Computed values

Calculations on rock-salt HfC [Fm$\bar{3}$m] (biaxially strained by -1% in the (001) plane) with GGA-PBEsol yield a crystal density of 13.15 g/cm^3, an average nearest-neighbor distance of 2.280 angstrom, a d$_{min}$(C–first shell) of 2.280 angstrom, a distance from C to its farthest first-shell neighbor of 2.313 angstrom and a strain perpendicular to the (001) plane of 0.402 %. Experimentally, unstrained HfC (NaCl type, Fm-3m) has a density of 12.67 g/cm³ (X-ray density).

With r²SCAN+U, we obtain for VReF$_{6}$ [R3] a highest magnetic moment on any atom of 2.21 Bohr magnetons, a saturation magnetic polarisation J$_{s}$ of 0.00 T and a lowest energy among non-FM spin configurations, referenced to FM of -89 meV per magnetic atom.

With r²SCAN+rVV10, averaged at 300 K, we obtain for SnIBr [Imma] a ⟨m$_{h}$*⟩ of 0.18 mₑ.

Calculations on gamma-LiBO$_{2}$ with r²SCAN yield an ε(0) of 8.

Calculations on Eu$_{2}$BiO$_{4}$Cl [P4mm] with r²SCAN+rVV10 yield a crystal density of 7.57 g/cm^3, an energy relative to the most stable decomposition products of 20 meV/atom, a cohesion energy of 5.10 eV/atom and a DOS(E$_{F}$) of 0.18 per eV per atom.

Calculations on K2RbAs7 [#1] with r²SCAN+rVV10 yield a crystal density of 3.59 g/cm^3, an energy relative to the most stable decomposition products of 14 meV/atom and a cohesion energy of 2.84 eV/atom.

With r²SCAN+rVV10, we obtain for Pt$_{2}$Te$_{3}$ [R$\bar{3}$m] a net spin moment of 0.0 μ_B/atom.

Calculations on PbThF6 [P-6m2] with r²SCAN+rVV10 yield a crystal density of 8.21 g/cm^3, an energy relative to the most stable decomposition products of 22 meV/atom and a cohesion energy of 5.59 eV/atom.

Calculations on Fe4ZrN5 [I-4] (double counting: following, kelvin: 600) with PBEsol+DMFT at 600 K, paramagnetic yield an energy gap from paramagnetic DMFT of 0.0 eV, a largest dynamically screened local magnetic moment along a single axis in the paramagnetic phase (DMFT) of 4.0 Bohr magnetons and a largest DMFT instantaneous on-site magnetic moment (z component) of 4.06 Bohr magnetons.

With HSE, we obtain for CsRuF3 [Pm-3m] a calculated direct band gap of 2.79 eV.

With GGA-PBEsol, we obtain for hexagonal Pt$_{2}$Si an average DOS within approximately ±0.2 eV of the Fermi level of 0.218 states/eV per atom, a Voigt–Reuss–Hill shear modulus of 44.86 GPa, a polycrystalline Young's modulus (Hill) of 126.5 GPa, a second-order elastic constant C$_{11}$ of 281.4 GPa, a second-order elastic constant C$_{12}$ of 239.2 GPa and a second-order elastic constant C$_{13}$ of 208.7 GPa.

Calculations on TlTaSe$_{3}$ [P6$_{3}$mc] with r²SCAN+rVV10 yield a crystal density of 7.70 g/cm^3, a cohesion energy of 4.47 eV/atom and a DOS(E$_{F}$) of 0.134 per eV per atom.

With PET-MAD, by classical dynamics at 300 K, we obtain for ZrIrSi [Pnma] (temperature: 1600) a linear thermal expansion coefficient at 300 K from molecular dynamics with a universal interatomic potential of 8.4 ×10⁻⁶ K⁻¹.

With GGA-PBEsol, we obtain for the (100) surface plane of Fe$_{2}$ZrSi$_{2}$ [I4/mmm] (3.8-Å-thick slab) (remark: doubtful) an average DOS within approximately ±0.2 eV of the Fermi level of 1.297 states/eV per atom.

Calculations on SnGeSe$_{4}$ [I$\bar{4}$] with GGA-PBEsol yield a V/N of 29 Å³ per atom.

With DFT-LDA, we obtain for Ba$_{3}$In$_{2}$O$_{6}$ [I4/mmm] (uniaxial [001] strain of +2.4%, laterally clamped) a calculated band gap of 0.9 eV. Experiment gives unstrained Ba3In2O6 (tetragonal, I4/mmm) a band gap of 2.8 eV (powder).